According to HSE03, cubic ordered Mg0.5Cd0.5Pd (space group Fm-3m) has a theoretical band gap of 0.00 eV.
According to HISS, monoclinic TiMoFe2As4 (space group Pm) (with the lattice vectors of CrMoFe2As4) has a theoretical band gap of 0.00 eV.
At the r²SCAN+U level, Ba3BiPu2O9 (space group Cm) shows a theoretical band gap of 1.48 eV.
According to hybrid DFT (HSE06), cubic ErAuAg4 (space group F-43m) (remark: not the ground state) has a theoretical band gap of 0.00 eV.
At the DFT (r2SCAN) level, trigonal ordered Mg0.5Zn0.5O (space group P3m1) ((2,2) superlattice) shows a theoretical band gap of 2.12 eV. Experiment gives Mg0.5Zn0.5O (alloy, P63mc) a band gap of 4.5 eV (film).
According to BLYP, MoPdNi2Ge2 (space group P4mm) (+1.8% shear strain between [110] and [001]) has a theoretical band gap of 0.00 eV.
According to hybrid DFT (HSE06), NbB3 (space group R-3m) has a theoretical band gap of 0.00 eV.
At the revPBE0 level, AgScMnCl6 (space group P312) (on the lattice of KScMnCl6) shows a theoretical band gap of 4.71 eV.
At the hybrid DFT (HSE06) level, rhombohedral NaErSe2 (space group R-3m) (remark: 4f levels left out) shows a theoretical band gap of 2.71 eV.
According to GW (G0W0 from r²SCAN), monoclinic InVO2(SeO3)2 (space group Pm) has a theoretical band gap of 3.75 eV.
At the hybrid DFT (HSE06) level, triclinic C3H11N6O3PS2 (space group P-1) shows a theoretical band gap of 4.75 eV.
At the hybrid DFT (HSE06) level, trigonal NaInThCl6 (space group P-31c) shows a theoretical band gap of 4.32 eV.
According to hybrid DFT (HSE06), monoclinic HfTi2Zn2Al2 (space group Cm) (Cm ordering, 70% unlike pairs) has a theoretical band gap of 0.00 eV.
At the hybrid DFT (HSE06) level, tetragonal BaPm2PdO5 (space group P4/mbm) (remark: 4f levels left out) shows a theoretical band gap of 4.07 eV.
According to r²SCAN+rVV10, tetragonal Ag2AuGeSe4 (space group I-4) has a theoretical band gap of 0.00 eV.
At the r²SCAN+D4 level, the cubic Sr2AgBi(1 1 0) surface (space group Fm-3m) (film thickness 8.4 Å) shows a theoretical band gap of 0.00 eV.
According to GW (G0W0 from r²SCAN), Sc2CuAgSn2S6 (space group Cm) (-1% uniaxial strain along [100]) has a theoretical band gap of 1.47 eV.
At the r²SCANh level, rhombohedral ordered HgSe0.8Te0.2 (space group R3m) ((0001) biaxial strain, ε = -1.5%) shows a theoretical band gap of 0.00 eV.
At the hybrid DFT (HSE06) level, triclinic antimony triazide (space group P-1) shows a theoretical band gap of 3.28 eV.
According to hybrid DFT (HSE06), monoclinic Ag2IrO4 (space group C2/m) has a theoretical band gap of 0.00 eV.
According to hybrid DFT (HSE06), monoclinic SFMO (space group P21/c) has a theoretical band gap of 0.30 eV. In experiments on Sr2FeMoO6 (double perovskite, P4/mmm), the band gap is 0 eV (metallic, no gap).
At the hybrid DFT (HSE06) level, tetragonal FePt3 (space group I4/mmm) shows a theoretical band gap of 0.00 eV.
According to DFT (r2SCAN), RbNaV2O6 (space group C2/c) has a theoretical band gap of 3.62 eV.
According to DD-RSH-CAM with spin-orbit coupling, orthorhombic strontium indium sulfide (space group Imma) has a theoretical band gap of 1.40 eV.
According to DFT (PBEsol), tetragonal Mg3Ag2P2S (space group P4/mmm) (external pressure of 8 GPa) has a theoretical band gap of 0.00 eV.
At the DFT (PBEsol) level, hexagonal Mn2Ge (space group P63/mmc) ((0001) biaxial strain, ε = +0.75%) shows a theoretical band gap of 0.00 eV.
At the hybrid DFT (HSE06) level, MgGaAlO4 (space group R3m) (on the lattice of MgInAlO4) shows a theoretical band gap of 3.92 eV.
At the hybrid DFT (HSE06) level, hexagonal NbIrCo (space group P63/mmc) shows a theoretical band gap of 0.00 eV.
At the G0W0 from r²SCAN, plus r²SCAN's shift by spin-orbit coupling level, CdSb (space group Pbca) (on the r2SCAN+rVV10 structure) shows a theoretical band gap of 0.46 eV. Experiment gives CdSb (Pbca) a band gap of 0.46 eV (298 K).
At the LC-ωPBE level, orthorhombic Cs2ZnSn3Se8 (space group P212121) (using the r2SCAN-rVV10 relaxed structure) shows a theoretical band gap of 6.57 eV. Experimentally, it has a band gap of 2.12 eV (orthorhombic).
According to r²SCAN+U+rVV10, monoclinic FeReF7 (space group P21) has a theoretical band gap of 1.78 eV.
According to M11, triclinic C6H8Cl6Cu2N4 (space group P-1) ((001) biaxial strain, ε = -0.8%) (remark: not the ground state) has a theoretical band gap of 8.23 eV.